How well do first-principles methods describe EuPd2Si2 (I4/mmm)?

Lattice constant a
- calculated, DFT (PBE): 4.237 Å
- calculated, r²SCAN0: 4.256 Å
- calculated, LAK: 4.299 Å
- calculated, DFT (PBEsol): 4.163 Å
- calculated, PBE+D3: 4.167 Å
- calculated, r²SCAN+D4: 4.21 Å
- calculated, r²SCANh: 4.246 Å
- calculated, hybrid DFT (HSE06): 4.271 Å
- calculated, PBE0: 4.266 Å
- calculated, DFT (LDA): 4.124 Å
- calculated, DFT (r2SCAN): 4.227 Å
- calculated, HSE06+D3: 4.186 Å
- calculated, RPBE: 4.283 Å
- calculated, HSEsol: 4.225 Å
- experiment: 4.16 Å (50 K)
- experiment: 4.24 Å (300 K, powder X-ray diffraction)

Debye temperature
- calculated, DFT (r2SCAN): 324 K
- experiment: 215 K (Mössbauer derived; crystalline, high temperature region, 151Eu Mössbauer)